{"compound": "ordered CuAlSe0.5S1.5", "space_group": "C2", "method": "r2SCAN meta-GGA", "density [g/cm³]": 3.87, "energy above competing phases [meV/atom]": 5, "cohesive energy [eV/atom]": 4.21}
{"compound": "Sr4Se3S", "space_group": "R-3m", "system": "interstitial Se", "method": "r2SCAN+rVV10 with HSE06 band edges", "remark": "further charges may be stable", "transition level above valence band (+2/0) [eV]": 0.27, "transition level below conduction band (+2/0) [eV]": 2.82}
{"compound": "CuBaAs2", "space_group": "Cmcm", "system": "-1.5% biaxial strain in the (001) plane", "method": "TPSS", "density of states within about 0.2 eV of the Fermi level [states/eV per atom]": 0.340}
{"compound": "Ta2Mo4C3N3", "space_group": "P3m1", "method": "vdW-DF-cx", "density of states within about 0.4 eV of the Fermi level [states/eV per atom]": 0.384}
{"compound": "MnNb2Si2", "space_group": "P4/mbm", "method": "r2SCAN meta-GGA", "mean Bader charge (Nb) [e]": 0.87, "mean Bader charge (Mn) [e]": 0.32, "mean Bader charge (Si) [e]": -1.03}
{"compound": "Np2PbLiO8", "space_group": "C2/m", "method": "r2SCAN meta-GGA", "sizes of spin moments (with spin-orbit coupling, Np) [μB]": 0.39, "net spin moment (with spin-orbit coupling) [μB per formula unit]": 0.87}
{"compound": "amorphous HfO2", "system": "Al on Hf's site, mean over sites", "method": "r2SCAN meta-GGA", "remark": "the same calculation in HSE06 failed its lab check; a learned potential made the glass", "transition level above valence band (0/-1) [eV]": 0.41}
{"compound": "AgZn3C4O12", "space_group": "C2", "method": "r2SCAN meta-GGA", "Curie Weiss temperature [K]": -3.8}
{"compound": "SnRh4Sc5", "space_group": "P4/mmm", "method": "r2SCAN meta-GGA", "absorption of a small sphere in water (400 to 700 nm) [μm²/μm³]": 18, "absorption of a small sphere in water (700 to 1350 nm) [μm²/μm³]": 5.2}
{"compound": "PdSc3Ge3", "space_group": "C2/m", "method": "r2SCAN meta-GGA", "lattice constant a [Å]": 10.20, "lattice constant b [Å]": 4.088, "lattice constant c [Å]": 13.14, "density [g/cm³]": 5.907, "mean distance to the nearest neighbour [Å]": 2.632, "β of the conventional cell [°]": 109.5}
{"compound": "Rb3Pt2O4", "space_group": "Cmcm", "method": "r2SCAN meta-GGA", "energy above hull [meV/atom]": 0.0, "cohesive energy [eV/atom]": 3.96, "density [g/cm³]": 6.61, "formation energy with spin-orbit coupling [eV/atom]": -1.189}
{"compound": "Ni6CrMg", "space_group": "P4/mmm", "method": "r2SCAN meta-GGA", "nearest neighbours (Cr–Ni) [Å]": 2.47, "nearest neighbours (Ni–Ni) [Å]": 2.47, "nearest neighbours (Mg–Ni) [Å]": 2.52}
{"compound": "ZrPdPb", "space_group": "P63/mmc", "system": "(11-20) surface", "method": "r2SCAN meta-GGA", "surface energy [J/m2]": 1.2}
{"compound": "KLi2F3", "space_group": "Immm", "system": "-0.8% biaxial strain in the (010) plane", "method": "evGW0@PBEsol", "calculated smallest direct gap [eV]": 11.76}
{"compound": "RbSb2Se4", "space_group": "P-1", "method": "HSE06+SOC", "undoped Seebeck coefficient (best conducting, 900 K) [μV/K]": -285, "undoped Seebeck coefficient (second, 900 K) [μV/K]": 310, "undoped Seebeck coefficient (third, 900 K) [μV/K]": -129}
{"compound": "Y6AsBi3Sb2", "space_group": "C2", "system": "+3% uniaxial strain along [100]", "method": "DFT-LDA", "density of states within about 0.4 eV of the Fermi level [states/eV per atom]": 0.185}
{"compound": "PaIn2MnO6", "space_group": "R3", "method": "r2SCAN+U", "volume [Å³/atom]": 14}
{"compound": "orthorhombic strontium hafnium oxide", "space_group": "Pnma", "experimental value": "SrHfO3 (Pnma): band gap 6.1 eV (film, spectroscopic ellipsometry)", "method": "DD-r2SCANH with spin-orbit coupling", "calculated band gap [eV]": 6.9}
{"compound": "InRuO4", "space_group": "P21/c", "method": "r2SCAN and HSE06", "static permittivity": 28}
{"compound": "TaZrScO6", "space_group": "P42nm", "system": "n-type carriers", "method": "r2SCAN+SOC", "highest power factor over relaxation time (300 K) [×10¹⁰ W/(m K² s)]": 21, "highest power factor over relaxation time (600 K) [×10¹⁰ W/(m K² s)]": 39, "highest power factor over relaxation time (900 K) [×10¹⁰ W/(m K² s)]": 47}
{"compound": "AmNa2S3", "space_group": "C2/m", "method": "r2SCAN meta-GGA", "volume [Å³/atom]": 23}
{"compound": "Al2ZnAgMg", "space_group": "I4mm", "method": "r2SCAN meta-GGA", "remark": "elastically unstable", "elastic constant (C11) [GPa]": 51.6, "elastic constant (C12) [GPa]": 108, "elastic constant (C13) [GPa]": 53.7, "elastic constant (C33) [GPa]": 139, "elastic constant (C44) [GPa]": 21.7, "elastic constant (C66) [GPa]": 34.6}
{"compound": "MgAgSb", "space_group": "F-43m", "method": "HSE06+SOC", "undoped Seebeck coefficient with scattering by density of states (300 K) [μV/K]": -8, "undoped Seebeck coefficient with scattering by density of states (600 K) [μV/K]": -9, "undoped Seebeck coefficient with scattering by density of states (900 K) [μV/K]": -10}
{"compound": "PuNa2Rb3F9", "space_group": "P-3m1", "method": "r2SCAN+U", "other spins edge below the valence band top [eV]": 0.00, "other spins edge above the conduction band bottom [eV]": 0.99}